DFT results

Compound; Space group; Case; Method; Remark; Result; lab value
EuAl2Cl8; P2/c; -; HSE; -; "high-frequency dielectric constant ε_∞ 2.66; refractive index n 1.63; birefringence 0.065; reflectivity below the band gap 0.057; electronic polarisability 25.1 Å³ per formula unit"; -
monoclinic Cu₃P₁₁; Cm; -; r²SCAN; signs depend on the cell's orientation; "electro-optic tensor element r62 1.35 pm/V; electro-optic tensor element r21 1.30 pm/V; electro-optic tensor element r42 -0.91 pm/V; electro-optic tensor element r11 -0.67 pm/V; electro-optic tensor element r23 -0.65 pm/V; electro-optic tensor element r33 -0.64 pm/V"; -
tetragonal BaMgRb₂Sb₂; P-4m2; -; PET-OMAD-S (machine-learned potential); without LO-TO splitting; maximum zone-center phonon frequency (no LO-TO splitting) 163 1/cm; -
cubic BH₁₀Li₄N₃; I2₁3; -; r²SCAN; -; atomic volume 8.0 Å³/atom; volume 8.42 Å³/atom (293 K, diffraction)
monoclinic GeHf₂Ir; P2₁/m; -; r²SCAN; -; total magnetic moment per atom 0.00 μ_B/atom; -
Ni3AgSi6; R-3m; -; r²SCAN; -; "CIE L* 76; colour parameter a* -2; yellowness (b*) 3; C* 4"; -
orthorhombic FeY₆; Pnma; -; r²SCAN; -; total magnetic moment per atom 0.00 μ_B/atom; -
La3AsS3; P21/m; -; SOGGA; without LO-TO splitting; maximum zone-center phonon frequency (no LO-TO splitting) 318 1/cm; -
monoclinic Ga₂HgS₂Te₂; C2; -; r2SCAN+rVV10; -; "mean energy of the filled tellurium 5s states measured from the valence band edge -10.76 eV; Te 5p orbital occupancy per atom 4.3; mean energy of the filled tellurium 5p states measured from the valence band edge -2.23 eV; S 3p orbital occupancy per atom 4.7; mean energy of the filled sulfur 3p states measured from the valence band edge -2.92 eV"; -
triclinic ordered Al₀.₂₅In₀.₂₅Ga₀.₅P₀.₂₅Sb₀.₇₅; P1; P1 atomic arrangement with 83% mixed pairs; r²SCAN; -; calculated bandgap 0.00 eV; -
NiCuGa6; Cmmm; -; r²SCAN; -; "unscreened Drude plasma energy 7.02 eV; minimum unscreened ħω_p over polarizations 5.36 eV; lowest plasmon energy 14.68 eV; plasmonic FOM (−Re ε/Im ε) at 633 nm 0.18; fraction of incident sunlight absorbed by an opaque specimen 28 %; daylight transmittance of a 10 nm film 11 %"; -
Y2Zn2Te; P-6m2; -; GGA-PBEsol; -; E_f -0.80 eV per atom; -
cubic NTlYb₃; Pm-3m; -; r²SCAN; -; "Drude plasma frequency 2.11 eV; rms band velocity at the Fermi level 1.14 ×10⁵ m/s; bulk resistivity × electron mean free path 20.7 ×10⁻¹⁶ Ω m²; transport spin polarisation 28 %"; -
tetragonal MoO₂(100)/orthorhombic CaZrO₃(001); -; -; r2SCAN+rVV10 with HSE06 band edges; this method failed a lab check: a barrier's change between two metals on one substrate; "electron injection barrier 2.59 eV; hole injection barrier 3.04 eV"; -
Zr3Ti3Te4; Amm2; +1% uniaxial strain along [100]; rVV10; -; frequency of the lowest Γ-point optical mode (negative values denote imaginary frequencies) 58.99 1/cm; -
orthorhombic Ba₄Ir₃O₁₀; Cmce; -; r²SCAN; -; "shear modulus μ 48 GPa; Young's modulus (Y) 126 GPa"; -